DFT results

Li15(NH)7(NH2) (space group Pc) / r²SCAN / nearest-neighbour N–H distance 1.02 Å / nearest-neighbour Li–N distance 1.95 Å
Ba2PtAg (space group Amm2) / r²SCAN / nearest-neighbour Pt–Ag distance 2.92 Å / nearest-neighbour Ba–Ag distance 3.33 Å
PrErH2Cl4 (space group P-6m2), S at the Cl position (S(Cl)), Wyckoff site 2h, x = 1/3, y = 2/3, z = 0.37, in equilibrium with the competing phases the host would decompose into / r2SCAN+rVV10 with HSE06 band edges / ΔE_f(q = +1) with the Fermi energy at the VBM -0.62 eV / ΔE_f(q = 0) with the Fermi energy at the VBM 3.10 eV / ΔE_f(q = -1) with the Fermi energy at the VBM 4.99 eV
BaVOF4 (space group Fdd2) / r2SCAN+U / calculated smallest direct gap 2.36 eV
tetragonal bismuth oxyiodide / r2SCAN+rVV10 / hydrostatic pressure coefficient of the energy gap 41.6 meV/GPa / calculated band gap volume deformation potential -1.17 eV / bulk modulus of elasticity 28.2 GPa
film of hexagonal AgCoO2 (10-10) on tetragonal InGaP2 (100) [zincblende (110)] / r2SCAN+rVV10 / work of separation (WoS) 1.02 J m-2 / closest atomic contact across the interface 1.94 Å / dipole potential step across the interface -0.01 eV
La2SiO4I2 (space group P-1) / r2SCAN+rVV10 / Bader partial charge averaged over La sites 2.16 e / Bader partial charge averaged over Si sites 3.30 e / Bader partial charge averaged over O sites -1.57 e / Bader partial charge averaged over I sites -0.67 e
cadmium selenate (CdSeO4) (space group Pmn21), constrained to the MgSeO4 lattice / CAM-B3LYP / calculated bandgap 7.5 eV
Rb2U2SnTe6 (space group C2/m) / r2SCAN+rVV10 / convex hull distance ΔE_hull 25 meV per atom / energy of cohesion 3.91 eV atom⁻¹ / mass density 5.69 g/cc / formation enthalpy with spin-orbit coupling -0.979 eV atom⁻¹
(100) SnGe4C surface (space group I-4m2), 7.6 Å slab, dangling bonds saturated with H / PBEsol+D3(BJ) / N(E) within ~0.2 eV of E_F 0.057 states/eV per atom
Bi2MgRuO6 (space group P21/c) / r2SCAN and HSE06 / wavenumber of the most intense infrared band 106 cm⁻¹ / band strength A of the most intense IR absorption 1240 km/mol / sum of infrared (IR) band intensities 10659 km/mol / max. polar LO freq. 652 cm⁻¹
MoCoSi (space group Pnma) / r²SCAN / elastic shear modulus 120 GPa / Young's modulus (Y) 310 GPa
SrCaMgCl6 (space group P-31c) / r2SCAN+rVV10 / formation energy -2.6 eV atom⁻¹
stannite CZTSe / HSE12 / calculated bandgap 0.9 eV; vs measured: Cu2ZnSnSe4 (I-4): band gap 0.98 eV (powder, diffuse reflectance)
BaMgAuAl2 (space group Imm2) / r²SCAN / stiffness coefficient c44 34.9 GPa / stiffness coefficient c55 35.2 GPa / stiffness coefficient c66 24.1 GPa
Mn3Mg2STe4 (space group R3m) / r²SCAN (remark: not the ground state) / hole eff. mass (directional harmonic avg.) 0.365 m0 / maximum spin magnetic moment on a single atom 4.599 Bohr magnetons